Simulation summary

r²SCAN+rVV10 run on monoclinic ClCs₆Ho₂₁S₃₄ (C2/m) finished: incompressibility = 50 GPa
r2SCAN run on Hf2SnC (R3m) finished: incompressibility = 146 GPa; vs lab value: Hf2SnC (211 MAX phase, hexagonal, P63/mmc): bulk modulus = 169 GPa (powder, 300 K, high-pressure energy-dispersive XRD in DAC)
PBEsol run on orthorhombic Al₄CdRhY₂ (Amm2) finished: incompressibility = 93 GPa
PET-OMAD-S (machine-learned potential) run on rhombohedral BaCdO₂ (R-3m) finished: incompressibility = 95 GPa
r2SCAN run on VNi7 (P-6m2) finished: incompressibility = 235 GPa
r²SCAN+U run on Zn2FeV3O11 (P-1) finished: incompressibility = 133 GPa
r2SCAN run on monoclinic Al₂BeHfN₄ (Pc) finished: incompressibility = 181 GPa
r2SCAN run on tetragonal Ba₄Hf₃O₁₂Ti (P4/mmm) finished: incompressibility = 172 GPa
r2SCAN run on LaNiRhGe2 (P4/nmm) finished: incompressibility = 131 GPa
r2SCAN run on TiPtZn (P63/mmc) finished: incompressibility = 171 GPa
r2SCAN run on tetragonal Cu₄Pd (I4/m) finished: incompressibility = 168 GPa
r2SCAN run on hexagonal AuGaO₂ (P6₃/mmc) finished: incompressibility = 179 GPa
MS2 run on fcc Ca (Fm-3m) finished: incompressibility = 18 GPa; vs lab value: bulk modulus = 17.2 GPa (fcc, 298 K, annealed)
r2SCAN run on monoclinic Ca₂Ga₃Pd₂ (C2/m) finished: incompressibility = 70 GPa
r2SCAN run on orthorhombic La₂Pd₃Sn₅ (Ibam) finished: incompressibility = 87 GPa
r²SCAN+rVV10 run on orthorhombic Ce₂Rb₂S₅ (Cmce) finished: incompressibility = 46 GPa